Simulation summary

We ran r²SCAN on Cr2AgSe4 in Fd-3m and found that its highest mode slope is 6.8 cm-1/GPa, its highest mode Gruneisen parameter is 1.85, its least Gruneisen parameter of modes from 50 cm-1 is -0.2 and its bulk modulus is 72 GPa. When vacancy-ordered double perovskite Cs2TeI6 is calculated with r²SCAN+D4, the formation energy is -0.9 eV per atom. When Sn5SbTe4 in I4/mmm is calculated with r²SCAN, the density is 6.46 g/cm³, the energy above competing phases is 26 meV/atom, the cohesive energy is 2.98 eV/atom and the states at Fermi level is 0.24 per eV per atom. We ran r²SCAN on AlAu11La in C2/m and found that its quadrupole coupling size (Al) is 7.73 MHz and its highest NQR line (Al) is 2.32 MHz. We ran r²SCAN on K3Na(SO4)2 in P-3m1 and found that its highest phonon frequency is 1245 cm-1, its highest longitudinal phonon frequency at gamma is 1245 cm-1, its mean phonon frequency is 414 cm-1, its Debye temperature of the mean phonon frequency is 794 K, its widest phonon gap is 360 cm-1 and its zero point energy is 76.9 meV/atom. When amorphous Sn73Zn27 oxide is calculated with r²SCAN (remark: a learned potential made the glass), the static dielectric constant is 15.1. When Zn4Se3S in P-43m is calculated with r²SCAN (remark: signs depend on the cell's orientation), the piezoelectric stress coefficient (e14) is -0.03 C/m². We ran r²SCAN+rVV10 on Pb2SrCs3Cl9 in P-3m1 and found that its distance to the next valence band is 1.47 eV. We ran r²SCAN + spin-orbit coupling on electron carriers in huntite-type LaSc3B4O12 (remark: The electrons are so heavy that they may hop rather than move in bands, which the calculation assumes) and found that its Seebeck coefficient at 900 K (doping 1e+18 per cm³) is -956 μV/K, its Seebeck coefficient at 900 K (doping 1e+19 per cm³) is -758 μV/K, its Seebeck coefficient at 900 K (doping 1e+20 per cm³) is -559 μV/K and its Seebeck coefficient at 900 K (doping 1e+21 per cm³) is -362 μV/K. When NpPbTl2F8 in I-4m2 is calculated with r²SCAN, the magnetisation is 0.16 T. We ran r²SCAN+U on NbFeMg2O6 in R3 (at 300 K) and found that its cubic forces at classical thermal displacements percent of harmonic is 15, its four phonon percent of heat carrying phonons scattering is 4 and its tunnelling percent of conductivity is 5. We ran r²SCAN on black ZnP2 and found that its shear modulus is 47 GPa and its Young's modulus is 117 GPa. In the lab, ZnP2 (P43212) shows a shear modulus of 39.3 GPa (by ultrasound, on a single crystal).